DFT results

Crystal; Space group; System; Functional; Remark; Result; measured
CuWO4; P-1; -; r2SCAN; -; E_form -1.8 eV atom⁻¹; formation enthalpy -1105 kJ/mol, or -1.9088 eV/atom (298 K)
Ag3(NO3)2(SCN); P-1, triclinic; -; r2SCAN; -; E_form -0.2 eV atom⁻¹; -
PNCl2; Cmc21; -; rev-vdW-DF2; -; E_form -0.7 eV atom⁻¹; P3N3Cl6 (Pnma): formation enthalpy -194.1 kcal/mol (relative to white phosphorus)
ScMg3Ni4; P4/mmm; -; r2SCAN; -; "optical reflectivity R at 450 nm 40 %; optical reflectivity R at 550 nm 53 %; optical reflectivity R at 633 nm 61 %; optical reflectivity R at 650 nm 61 %"; -
PrCo2P2; I4/mmm; -; r2SCAN; -; bulk modulus B_0 112 GPa; -
L12 niobium trialuminide; -; -; r2SCAN; -; "G 78 GPa; E 195 GPa"; -
VCr14Fe; Cmmm; -; r2SCAN; -; net magnetization 0.1 Bohr magnetons per atom; -
CaMg5As4; P-3m1, trigonal; calculated at 300 K; r2SCAN; -; "grain-interior phonon thermal conductivity parallel to a at 100 nm grain size 1.9 W m-1 K-1; phonon thermal conductivity in the b direction inside one 100 nm grain 1.9 W m-1 K-1; single-grain lattice thermal conductivity κ_l (c axis, 100 nm grain) 1.5 W m-1 K-1"; -
Na3POS3; Cmc21; -; r2SCAN; signs depend on the cell's orientation; "piezoelectric constant e15 0.13 C/m²; piezoelectric constant e24 0.13 C/m²; piezoelectric constant e31 0.18 C/m²; piezoelectric constant e32 0.15 C/m²; piezoelectric constant e33 -0.34 C/m²"; -
Hg2CdTeSe2; Cmc2_1, orthorhombic; -; HSE06 + SOC; -; "intrinsic electrical conductivity in the c direction divided by the relaxation time at 300 K 0.0044 ×10¹⁸ per Ω m s; intrinsic electrical conductivity in the c direction divided by the relaxation time at 600 K 0.19 ×10¹⁸ per Ω m s; intrinsic electrical conductivity in the c direction divided by the relaxation time at 900 K 0.76 ×10¹⁸ per Ω m s"; -
PtNi2Cu3(010); Cm, monoclinic; 3.9 Å thick film; HSE03; doubtful: it includes the strain energy of another functional's geometry; surface energy σ 1.3 J/m2; -
PbBi2S4; R-3m, rhombohedral; -; mBEEF; -; reciprocal of the direction-averaged inverse hole effective mass 0.648 m_e; -
Sr3Cu4Si4; Immm; -; r2SCAN; metallic, and in good metals electrons carry most of the heat; "B/G 1.77; v_l 5.21 km/s; speed of sound (transverse waves) 2.95 km/s; average speed of sound 3.29 km/s; characteristic Debye temperature Θ 361 K; minimal lattice thermal conductivity (k_min) 0.84 W m-1 K-1"; -
InBi; P4/mmm; at 4 GPa; PBEsol; -; mean atomic volume 27 Å^3/atom; InBi (P4/nmm) at ambient pressure: volume 29.88 Å³/atom (diffraction)
CeNiAs; P-6m2; (0001) surface, ending in half a plane of Ce over NiAs; r2SCAN; -; Δz of surface Ce (positive away from the slab center) -0.36 Å; -
Ir2NiCoAl4; Cmmm, orthorhombic; -; r2SCAN; -; DOS within ~0.2 eV of E_F 0.391 states/eV per atom; -